potassium tetrathioantimonate (K3SbS4) (space group I-43m, no. 217); DFT-HSE06; computed smallest valence-to-conduction band separation at the same k-point 3.50 eV
Ba2CoFe2O7 (space group P-421m, no. 113); r2SCAN+U; computed smallest valence-to-conduction band separation at the same k-point 1.00 eV
titanite-type CaTiGeO5 (space group P21/c, no. 14); DFT-HSE06; computed smallest valence-to-conduction band separation at the same k-point 4.68 eV
ZrIrSb (space group F-43m); DFT-HSE06; computed smallest valence-to-conduction band separation at the same k-point 2.54 eV; vs observed: smallest direct gap = 1.9 eV (powder, diffuse reflectance)
scheelite-type sodium technetate(VII) (space group I41/a, no. 88); DFT-r2SCAN; computed smallest valence-to-conduction band separation at the same k-point 3.19 eV
praseodymium(III) bromide (PrBr3) (space group P63/m, no. 176); r2SCAN+rVV10 (remark: 4f levels left out); computed smallest valence-to-conduction band separation at the same k-point 3.87 eV
Ba2SrZrO5 (space group Imm2, no. 44); DFT-HSE06; computed smallest valence-to-conduction band separation at the same k-point 4.54 eV; mass density 5.36 g cm⁻³
Na3RhF6 (space group Fm-3m, no. 225); DFT-HSE06; computed smallest valence-to-conduction band separation at the same k-point 4.64 eV
Bi2Br3Cl3 (space group P3); DFT-HSE06; computed smallest valence-to-conduction band separation at the same k-point 4.21 eV
dibromine trioxide (Br2O3) (space group P1, no. 1); DFT-HSE06; computed smallest valence-to-conduction band separation at the same k-point 3.45 eV
WTeO5 (space group P21, no. 4), no spin; r2SCAN+rVV10; computed smallest valence-to-conduction band separation at the same k-point 2.68 eV
double perovskite bismuth iron chromium oxide; DFT-HSE06; computed smallest valence-to-conduction band separation at the same k-point 2.65 eV; vs observed: Bi2FeCrO6 (alloy, R3c): band gap = 2.7 eV (film, optical transmission)
LuSbO4 (space group P2/c, no. 13); r2SCANh; computed smallest valence-to-conduction band separation at the same k-point 4.33 eV; computed band gap with SOC 4.24 eV; mass density 8.09 g cm⁻³; energy relative to competing phases 20 meV per atom
Cs3Hg2Cl7 (space group Pmm2, no. 25); DFT-HSE06; computed smallest valence-to-conduction band separation at the same k-point 3.81 eV; mass density 4.32 g cm⁻³
boron nitride (BN) (space group P-6m2, no. 187); DFT-HSE06; computed smallest valence-to-conduction band separation at the same k-point 5.95 eV; vs observed: BN (hexagonal (h-BN), P63/mmc): smallest direct gap = 6.4 eV (film, 300 K, photocurrent spectroscopy)
LiAgPo (space group F-43m); DFT-HSE06; computed smallest valence-to-conduction band separation at the same k-point 0.46 eV; computed band gap with SOC 0.00 eV
Ca2CrNbO6 (space group P21/c, no. 14); r2SCAN+U; computed smallest valence-to-conduction band separation at the same k-point 2.53 eV
SrLu2TiO6 (space group P21, no. 4); DFT-HSE06; computed smallest valence-to-conduction band separation at the same k-point 4.91 eV
In3O3(BO3) (space group R3); DFT-HSE06; computed smallest valence-to-conduction band separation at the same k-point 2.53 eV
magnesium indium selenide (MgIn2Se4) (space group R-3m, no. 166); DFT-r2SCAN; computed smallest valence-to-conduction band separation at the same k-point 0.87 eV
BaMnFe4O8 (space group P3, no. 143); r2SCAN+U; computed smallest valence-to-conduction band separation at the same k-point 2.65 eV
NaTl2AlF6 (space group Fm-3m, no. 225); DFT-HSE06; computed smallest valence-to-conduction band separation at the same k-point 5.60 eV
IrTaO4 (space group Imma); DFT-HSE06; computed smallest valence-to-conduction band separation at the same k-point 1.81 eV
Hg2Al4Po3Te5 (space group Pm, no. 6); DFT-HSE06; computed smallest valence-to-conduction band separation at the same k-point 1.93 eV
erbium orthotantalate (ErTaO4) (space group P2/c, no. 13); DFT-HSE06 (remark: 4f levels left out); computed smallest valence-to-conduction band separation at the same k-point 6.31 eV
K2ZnO2 (space group I4/mmm, no. 139); DFT-HSE06; computed smallest valence-to-conduction band separation at the same k-point 3.52 eV
RbAuSe2 (space group Pmmm, no. 47); HSEsol; computed smallest valence-to-conduction band separation at the same k-point 1.51 eV; computed band gap with SOC 0.55 eV; mass density 5.84 g cm⁻³; energy relative to competing phases 36 meV per atom
strontium hydride bromide (SrHBr) (space group P4/nmm, no. 129); DFT-HSE06; computed smallest valence-to-conduction band separation at the same k-point 4.79 eV
Cr2SiO5 (space group I41/amd); DFT-r2SCAN; computed smallest valence-to-conduction band separation at the same k-point 2.96 eV
FeBrCl (space group Pmn21, no. 31); r2SCAN+U+rVV10; computed smallest valence-to-conduction band separation at the same k-point 3.14 eV
CsNa3(N3)4 (space group C2/m, no. 12); DFT-r2SCAN; computed smallest valence-to-conduction band separation at the same k-point 3.79 eV
SiSeS (space group I212121); r2SCAN+rVV10; computed smallest valence-to-conduction band separation at the same k-point 2.89 eV